## monoclinic Ca4InGa in C2/c, monoclinic
r2SCAN results
formation energy relative to the convex hull: 58 meV atom⁻¹
cohesive energy: 2.66 eV per atom
DOS(EF): 0.50 per eV per atom
unrenormalized Sommerfeld coefficient γ0: 7.08 mJ/(mol K²)
density: 3.00 g/cm3

## rhombohedral YZrPSe in R3m, rhombohedral
r2SCAN results
formation energy relative to the convex hull: 100 meV atom⁻¹
cohesive energy: 5.67 eV per atom
DOS(EF): 0.27 per eV per atom
unrenormalized Sommerfeld coefficient γ0: 2.56 mJ/(mol K²)
density: 5.60 g/cm3

## Sc5Al2Te2 in Cmce
r2SCAN results
formation energy relative to the convex hull: 0.0 meV atom⁻¹
cohesive energy: 4.38 eV per atom
DOS(EF): 0.85 per eV per atom
unrenormalized Sommerfeld coefficient γ0: 18.00 mJ/(mol K²)
density: 4.32 g/cm3
SOC-corrected formation energy: -0.838 eV per atom

## AgNTe2 in Cmmm
r2SCAN+rVV10 results
formation energy relative to the convex hull: 105 meV atom⁻¹
cohesive energy: 3.18 eV per atom
DOS(EF): 0.32 per eV per atom
unrenormalized Sommerfeld coefficient γ0: 3.00 mJ/(mol K²)
density: 5.15 g/cm3
SOC-corrected formation energy: 0.058 eV per atom

## monoclinic Ca8Rh2Sn in C2/m, monoclinic
r2SCAN results
formation energy relative to the convex hull: 71 meV atom⁻¹
cohesive energy: 3.16 eV per atom
DOS(EF): 0.59 per eV per atom
unrenormalized Sommerfeld coefficient γ0: 15.3 mJ/(mol K²)
density: 3.25 g/cm3
SOC-corrected formation energy: -0.358 eV per atom

## trigonal AgTaNbS4 in P3m1, trigonal
r2SCAN+rVV10 results
formation energy relative to the convex hull: 18 meV atom⁻¹
cohesive energy: 5.42 eV per atom
DOS(EF): 0.36 per eV per atom
unrenormalized Sommerfeld coefficient γ0: 5.88 mJ/(mol K²)
density: 6.46 g/cm3
SOC-corrected formation energy: -1.045 eV per atom

## tetragonal Hf3PdPt12 in P4/mmm, tetragonal
r2SCAN results
formation energy relative to the convex hull: 3 meV atom⁻¹
cohesive energy: 6.59 eV per atom
DOS(EF): 0.63 per eV per atom
unrenormalized Sommerfeld coefficient γ0: 23.8 mJ/(mol K²)
density: 19.5 g/cm3
SOC-corrected formation energy: -0.854 eV per atom

## monoclinic CaMn3Al9 in C2/m, monoclinic
r2SCAN results
formation energy relative to the convex hull: 3 meV atom⁻¹
cohesive energy: 3.66 eV per atom
DOS(EF): 0.39 per eV per atom
unrenormalized Sommerfeld coefficient γ0: 12.0 mJ/(mol K²)
density: 3.57 g/cm3

## orthorhombic Ca2CuAu3 in Fmmm, orthorhombic
r2SCAN results
formation energy relative to the convex hull: 47 meV atom⁻¹
cohesive energy: 3.68 eV per atom
DOS(EF): 0.30 per eV per atom
unrenormalized Sommerfeld coefficient γ0: 4.32 mJ/(mol K²)
density: 9.33 g/cm3
SOC-corrected formation energy: -0.629 eV per atom

## tetragonal NiRh6Ir in P4/mmm, tetragonal
r2SCAN results
formation energy relative to the convex hull: 19 meV atom⁻¹
cohesive energy: 5.55 eV per atom
DOS(EF): 1.07 per eV per atom
unrenormalized Sommerfeld coefficient γ0: 20.08 mJ/(mol K²)
density: 13.39 g/cm3
SOC-corrected formation energy: 0.003 eV per atom

## monoclinic BaPt2InSn in P21/m, monoclinic
r2SCAN results
formation energy relative to the convex hull: 0.0 meV atom⁻¹
cohesive energy: 4.66 eV per atom
DOS(EF): 0.57 per eV per atom
unrenormalized Sommerfeld coefficient γ0: 6.70 mJ/(mol K²)
density: 10.36 g/cm3
SOC-corrected formation energy: -0.814 eV per atom

## ZrTiSbAs in P63mc
r2SCAN results
formation energy relative to the convex hull: 5 meV atom⁻¹
cohesive energy: 4.94 eV per atom
DOS(EF): 0.34 per eV per atom
unrenormalized Sommerfeld coefficient γ0: 3.16 mJ/(mol K²)
density: 6.72 g/cm3
SOC-corrected formation energy: -0.990 eV per atom

## trigonal Sc2Mg3Cu4 in P-3m1, trigonal
r2SCAN results
formation energy relative to the convex hull: 47 meV atom⁻¹
cohesive energy: 3.34 eV per atom
DOS(EF): 0.56 per eV per atom
unrenormalized Sommerfeld coefficient γ0: 11.88 mJ/(mol K²)
density: 4.62 g/cm3

## Ta2NbGa in P4/mmm
r2SCAN results
formation energy relative to the convex hull: 92 meV atom⁻¹
cohesive energy: 6.49 eV per atom
DOS(EF): 0.49 per eV per atom
unrenormalized Sommerfeld coefficient γ0: 4.60 mJ/(mol K²)
density: 12.7 g/cm3
SOC-corrected formation energy: -0.194 eV per atom

## orthorhombic YRuB2 in Pnma, orthorhombic
r2SCAN results
formation energy relative to the convex hull: 2 meV atom⁻¹
cohesive energy: 6.35 eV per atom
DOS(EF): 0.63 per eV per atom
unrenormalized Sommerfeld coefficient γ0: 5.96 mJ/(mol K²)
density: 7.06 g/cm3

## Fe3B in Cmcm
r2SCAN results
formation energy relative to the convex hull: 15 meV atom⁻¹
cohesive energy: 5.21 eV per atom
DOS(EF): 0.38 per eV per atom
unrenormalized Sommerfeld coefficient γ0: 3.52 mJ/(mol K²)
density: 7.46 g/cm3
observed: Fe3B (tetragonal, I-4): density 7.3 g/cm³ (theoretical density)

## tetragonal Mg5AgIn4 in P4/mmm, tetragonal
r2SCAN results
formation energy relative to the convex hull: 10 meV atom⁻¹
cohesive energy: 2.24 eV per atom
DOS(EF): 0.38 per eV per atom
unrenormalized Sommerfeld coefficient γ0: 8.9 mJ/(mol K²)
density: 5.24 g/cm3

## tetragonal Y3Pd12In in P4/mmm, tetragonal
r2SCAN results
formation energy relative to the convex hull: 8 meV atom⁻¹
cohesive energy: 4.78 eV per atom
DOS(EF): 0.48 per eV per atom
unrenormalized Sommerfeld coefficient γ0: 18.1 mJ/(mol K²)
density: 10.19 g/cm3

## tetragonal Ti4NbIr5 in P4/mmm, tetragonal
r2SCAN results
formation energy relative to the convex hull: 37 meV atom⁻¹
cohesive energy: 6.95 eV per atom
DOS(EF): 0.70 per eV per atom
unrenormalized Sommerfeld coefficient γ0: 16.4 mJ/(mol K²)
density: 13.73 g/cm3
SOC-corrected formation energy: -0.869 eV per atom

## tetragonal LaNiPdSnSb in P4/nmm, tetragonal
r2SCAN results
formation energy relative to the convex hull: 9 meV atom⁻¹
cohesive energy: 4.54 eV per atom
DOS(EF): 0.40 per eV per atom
unrenormalized Sommerfeld coefficient γ0: 4.70 mJ/(mol K²)
density: 8.52 g/cm3
SOC-corrected formation energy: -0.841 eV per atom

## orthorhombic CaEuAu2In4 in Amm2, orthorhombic
r2SCAN results
formation energy relative to the convex hull: 1 meV atom⁻¹
cohesive energy: 3.23 eV per atom
DOS(EF): 0.37 per eV per atom
unrenormalized Sommerfeld coefficient γ0: 7.04 mJ/(mol K²)
density: 9.01 g/cm3
SOC-corrected formation energy: -0.662 eV per atom

## Na2ZnSn3 in Cm
r2SCAN results
formation energy relative to the convex hull: 25 meV atom⁻¹
cohesive energy: 2.41 eV per atom
DOS(EF): 0.20 per eV per atom
unrenormalized Sommerfeld coefficient γ0: 2.82 mJ/(mol K²)
density: 4.95 g/cm3
SOC-corrected formation energy: -0.178 eV per atom

## orthorhombic ZrNiGe in Pnma, orthorhombic
r2SCAN results
formation energy relative to the convex hull: 33 meV atom⁻¹
cohesive energy: 5.56 eV per atom
DOS(EF): 0.17 per eV per atom
unrenormalized Sommerfeld coefficient γ0: 1.23 mJ/(mol K²)
density: 7.93 g/cm3

## PuPt2In7 in I4/mmm
r2SCAN results
formation energy relative to the convex hull: 87 meV atom⁻¹
cohesive energy: 3.61 eV per atom
DOS(EF): 0.65 per eV per atom
unrenormalized Sommerfeld coefficient γ0: 15.3 mJ/(mol K²)
density: 10.13 g/cm3
SOC-corrected formation energy: -0.456 eV per atom
observed: Sommerfeld coefficient 250 mJ/(mol K²) (from 7 to 13 K, from the heat capacity, on a single crystal)

## monoclinic Y4AsPS2 in P2/m, monoclinic
r2SCAN results
formation energy relative to the convex hull: 7 meV atom⁻¹
cohesive energy: 5.69 eV per atom
DOS(EF): 0.32 per eV per atom
unrenormalized Sommerfeld coefficient γ0: 6.08 mJ/(mol K²)
density: 4.85 g/cm3

## hexagonal SrAu6Ga4 in P-6m2, hexagonal
r2SCAN results
formation energy relative to the convex hull: 22 meV atom⁻¹
cohesive energy: 3.45 eV per atom
DOS(EF): 0.30 per eV per atom
unrenormalized Sommerfeld coefficient γ0: 7.7 mJ/(mol K²)
density: 12.38 g/cm3
SOC-corrected formation energy: -0.389 eV per atom

## BaIrO3 in C2/c
r2SCAN results
formation energy relative to the convex hull: 36 meV atom⁻¹
cohesive energy: 5.33 eV per atom
DOS(EF): 0.40 per eV per atom
unrenormalized Sommerfeld coefficient γ0: 4.65 mJ/(mol K²)
density: 9.15 g/cm3
SOC-corrected formation energy: -1.820 eV per atom
observed: density 9.17 g/cm³ (6H, crystallographic density); BaIrO3 (3C): Sommerfeld coefficient 6.85 mJ/(mol K²) (low-temperature specific heat)

## orthorhombic Sr2GaSn in Amm2, orthorhombic
r2SCAN results
formation energy relative to the convex hull: 32 meV atom⁻¹
cohesive energy: 3.10 eV per atom
DOS(EF): 0.33 per eV per atom
unrenormalized Sommerfeld coefficient γ0: 3.08 mJ/(mol K²)
density: 4.57 g/cm3
SOC-corrected formation energy: -0.678 eV per atom

## rhombohedral CaPd6Al12 in R-3m, rhombohedral
r2SCAN results
formation energy relative to the convex hull: 103 meV atom⁻¹
cohesive energy: 4.29 eV per atom
DOS(EF): 0.22 per eV per atom
unrenormalized Sommerfeld coefficient γ0: 9.7 mJ/(mol K²)
density: 5.16 g/cm3

## orthorhombic BaAu2Al in Pnma, orthorhombic
r2SCAN results
formation energy relative to the convex hull: 2 meV atom⁻¹
cohesive energy: 3.85 eV per atom
DOS(EF): 0.44 per eV per atom
unrenormalized Sommerfeld coefficient γ0: 4.16 mJ/(mol K²)
density: 9.28 g/cm3
SOC-corrected formation energy: -0.750 eV per atom

## orthorhombic YMg4Pt in Pmma, orthorhombic
r2SCAN results
formation energy relative to the convex hull: 29 meV atom⁻¹
cohesive energy: 3.26 eV per atom
DOS(EF): 0.47 per eV per atom
unrenormalized Sommerfeld coefficient γ0: 6.72 mJ/(mol K²)
density: 4.72 g/cm3
SOC-corrected formation energy: -0.472 eV per atom

## Y2Sc3Cu2 in C2/m
r2SCAN results
formation energy relative to the convex hull: 53 meV atom⁻¹
cohesive energy: 4.13 eV per atom
DOS(EF): 0.69 per eV per atom
unrenormalized Sommerfeld coefficient γ0: 11.34 mJ/(mol K²)
density: 4.55 g/cm3